| formula | symmetry | case | theory | result | experiment |
|---|---|---|---|---|---|
| Ca3AlAs3 | Pnma | for T = 600 K | DFT (r2SCAN) | intragrain lattice thermal conductivity along a for a grain size of 100 nm 0.90 W/mK; intragrain lattice thermal conductivity along b for a grain size of 100 nm 1.6 W/mK; κ_L along c in a single 100 nm grain 0.78 W/mK | - |
| La5Ga2Sn5 | C2/m | - | DFT (r2SCAN) | density of states at the Fermi energy 0.47 per eV per atom | - |
| SbSiTe3 | R-3 | electrons | HSE06 + SOC | maximum PF/τ at 300 K 12 ×10¹⁰ W/(m K² s); maximum PF/τ at 600 K 29 ×10¹⁰ W/(m K² s); maximum PF/τ at 900 K 40 ×10¹⁰ W/(m K² s) | - |
| ordered Cd0.5Zn0.5S0.75Se0.25 | Cmm2 | [010] axis strained uniaxially by +3.6% | hybrid DFT (HSE06) | calculated E_g 2.19 eV | - |
| Zr3S | Cmcm | (0 1 0) surface plane, S termination above 2 Zr | DFT (r2SCAN) | surface energy σ 1.39 J/m² | - |
| AgSbTe2 | P4/mmm | - | r2SCAN+rVV10 | average volume per atom 27.8 Å^3/atom | volume 27.91 Å³/atom (293 K, diffraction) |
| ZnCrTiS4 | Imma | - | DFT (r2SCAN) | Zn RMS displacement per axis at 0 K 0.046 Å; Cr RMS displacement per axis at 0 K 0.043 Å; Ti RMS displacement per axis at 0 K 0.046 Å; S RMS displacement per axis at 0 K 0.049 Å | - |
| CoPt12Ga3 | P4/mmm | - | r2SCAN + SOC | spin contribution to the magnetization 0.18 T | - |
| Ti12InSn3 | Pmmm | neutral vacant titanium site (Vac_{Ti}) (site 4 of 5), 32 atoms per supercell, pure elements as reference | DFT (r2SCAN) | formation energy E_f 1.76 eV | - |
| Ge9C | Cm | (010) surface, 7.7 Å film | hybrid DFT (HSE06) | calculated direct gap E_g,dir 0.570 eV | - |
| MnC6O6N2H6S2F6 | P-1 | - | r2SCAN+U+rVV10 | average partial charge on manganese by Bader partitioning 1.65 e; average partial charge on carbon by Bader partitioning 0.98 e; average partial charge on oxygen by Bader partitioning -1.40 e; average partial charge on nitrogen by Bader partitioning -1.42 e; average partial charge on hydrogen by Bader partitioning 0.12 e; average partial charge on sulfur by Bader partitioning 3.48 e | - |
| Ti6WGa5 | C2/m | - | DFT (r2SCAN) | CIE L* 78; a* coordinate in CIELAB color space 1; colour coordinate b* 3; C* 3 | - |